DFT results

CdZnSe2 (space group Cm) / HSE06 / theoretical energy gap 1.85 eV; vs measured: CdZnSe2 (alloy, F-43m): band gap 2.1 eV (experimental value quoted from Adachi's 2009 compilation)
tetragonal LaScAg2 (space group P4/mmm) / r²SCAN / DOS(EF) 0.81 per eV per atom
orthorhombic Sc2FeRuIn2 (space group Amm2) / r²SCAN / formation energy -0.24 eV/atom
langasite-type Ca3Al3TaSi2O14, at 300 K / r²SCAN / upper cut-off frequency enclosing 50% of the integrated spectral thermal conductivity κ(ω) for 100 nm grains 132 cm-1 / upper cut-off frequency enclosing 90% of the integrated spectral thermal conductivity κ(ω) for 100 nm grains 488 cm-1